compound  symmetry  case  functional  remark  result  lab value
rhombohedral CePa₃Se₈  R-3m  -  r2SCAN+rVV10  -  number of electrons in occupied 4p states per Se atom 4.4; EF-referenced center of mass of the occupied Se 4p partial DOS -3.31 eV  -
orthorhombic AcFeO₃  Imma  -  r2SCAN+U  -  electron band mass 9.00 m_e  -
LaRh2P  Cmcm  -  DFT-r2SCAN  -  number of electrons in occupied 3p states per P atom 3.4; EF-referenced center of mass of the occupied P 3p partial DOS -5.11 eV  -
YCuSn  P4/nmm  -  PET-OMat-S (machine-learned potential)  without LO-TO splitting  highest-frequency Γ mode without LO–TO splitting 185 cm^-1  -
tetragonal Lu₂Zr₂Ag  I4/mmm  -  DFT-PBEsol  -  softest optical mode frequency at q = 0 (negative if unstable) 59.42 cm^-1  -
MgMn3Ru3As4  P-6m2  99Ru Mössbauer spectrum  DFT-r2SCAN  -  Ru isomer shift δ (vs. Ru metal) -0.61 mm/s; Ru Mössbauer quadrupole coupling constant e²qQ 0.37 mm/s; ruthenium electric field gradient (Vzz) 4.77 ×10²¹ V/m²; EFG asymmetry parameter η at the Ru site 0.95  -
hexagonal ScZrCSe  P6₃mc  -  DFT-r2SCAN  -  plasma frequency 3.57 eV; RMS Fermi velocity 4.22 ×10⁵ m/s; ρλ 16.8 ×10⁻¹⁶ Ω m²; lowest plasma frequency ωp 1.22 eV; largest principal value of ωp 4.29 eV; ρ0λ along the best axis 11.7 ×10⁻¹⁶ Ω m²  -
monoclinic Ag₆In₂Al  C2/c  -  DFT-r2SCAN  -  (ρλ)_max (worst transport axis) 15.5 ×10⁻¹⁶ Ω m²  -
monoclinic ordered MgTe₀.₅Se₀.₅  Cm  magnesium vacancy, site 2a at 0.23 0 0.74, in the growth that favours it most  r2SCAN+rVV10 with HSE06 band edges  -  formation energy (EF = Eg/2) 1.66 eV  -
tetragonal BaMgZn₂Al  I4mm  -  DFT-r2SCAN  -  average QTAIM atomic volume of Ba 28.7 Å^3; average QTAIM atomic volume of Mg 11.4 Å^3; average QTAIM atomic volume of Zn 29.0 Å^3; average QTAIM atomic volume of Al 25.1 Å^3  -
Sr2PdP  P21/m  -  r2SCAN+rVV10  -  average QTAIM atomic volume of Sr 21.0 Å^3; average QTAIM atomic volume of Pd 31.8 Å^3; average QTAIM atomic volume of P 32.0 Å^3  -
La2S3  Pnma  -  r2SCAN+D3  -  computed min. direct gap 1.31 eV  La2S3 (γ, Th3P4-defect structure, I-43d): optical gap = 2.8 eV
TlPbI2Cl  Cmcm  -  r2SCAN+rVV10  -  average QTAIM atomic volume of Tl 31.6 Å^3; average QTAIM atomic volume of Pb 26.0 Å^3; average QTAIM atomic volume of I 46.7 Å^3; average QTAIM atomic volume of Cl 34.1 Å^3  -
tetragonal Ga₄NP₂Sb  P-4m2  -  DFT-HSE06  -  softest optical mode frequency at q = 0 (negative if unstable) 57.76 cm^-1  -
orthorhombic Y₃GaSi₃  Imm2  -  DFT-r2SCAN  -  mass per unit volume 4.75 g/cm³; energy relative to competing phases 13 meV/atom; cohesive energy 4.99 eV/atom; density of states at the Fermi energy 0.36 per eV per atom  -
α-BeI₂  Ibam  beryllium vacancy  r2SCAN+rVV10 with HSE06 band edges  -  ε(+1/0) − Ev 0.32 eV; Ec − ε(+1/0) 4.46 eV; ε(0/−1) − Ev 1.22 eV; Ec − ε(0/−1) 3.55 eV; ε(−1/−2) − Ev 2.30 eV; Ec − ε(−1/−2) 2.48 eV  -
trigonal Ca₆N₃I₂F  P-3m1  -  DFT-r2SCAN  -  E_form -1.65 eV/atom  -
K2AsHF6  P1  -  DFT-r2SCAN  -  average QTAIM atomic volume of K 20.1 Å^3; average QTAIM atomic volume of As 13.9 Å^3; average QTAIM atomic volume of H 0.9 Å^3; average QTAIM atomic volume of F 16.9 Å^3  -
AgAsS2  Cc  -  r2SCAN with spin–orbit coupling  -  spin-orbit-induced spin splitting in the valence band 0.00 meV; energy separation of the spin-split conduction bands 11 meV  -
Cu2CdSiS4  Pmn21  -  optB88-vdW  -  V/N 19.6 Å^3/atom  volume = 19.24 Å³/atom (diffraction)
tetragonal Tl₂MoCl₆  I4/mmm  -  r2SCAN+U+rVV10 shifted to the HSE06 gap  -  computed offset of the absorption onset above the band gap 1.04 eV; direct absorption edge (α = 10 μm⁻¹) 2.38 eV; direct absorption coefficient at 589 nm 0.48 per μm; ideal solar cell efficiency for a 0.5 μm thick absorber with direct absorption only 10.1 %  -
orthorhombic AgAl₃As₂Se₂  Fmm2  -  DFT-r2SCAN  -  computed E_gap 1.04 eV  -
rhombohedral GaCrF₆  R-3  -  r2SCAN+U  -  shear elastic modulus 48.2 GPa; Young's modulus 105 GPa; Poisson's ratio (μ) 0.09; mass per unit volume 4.21 g/cm³; incompressibility K 36.6 GPa; universal anisotropy factor AU 2.8  -
orthorhombic YHfGe₂  Pmn2₁  -  DFT-r2SCAN  -  average energy of a set of vacancies 1.76 eV  -